DFT results

At the r2SCAN level, AgCuF6 (P312, no. 149) (remark: doubtful) shows a lattice constant c of 4.693 Å.
In the lab, H2O6P2Zr (P-3m1) shows a = 5.418, c = 5.579 Å (diffraction). According to HSE06+D3, H2O6P2Zr (P-3m1, no. 164) (remark: doubtful: two programs disagree under rev-vdW-DF2) has a lattice constant c of 5.517 Å.
According to PBEsol, Au2Ge2Np (I4/mmm, no. 139) (uniaxial [100] strain of +0.75%) (remark: not the ground state) has a lattice constant c of 10.64 Å, a density of 13.32 g/cm³, a mean distance to the nearest neighbour of 2.640 Å, a shortest distance from Au to its first shell of neighbours of 2.584 Å, a longest distance from Au to its first shell of neighbours of 2.590 Å and a mean transverse strain of -0.262 %.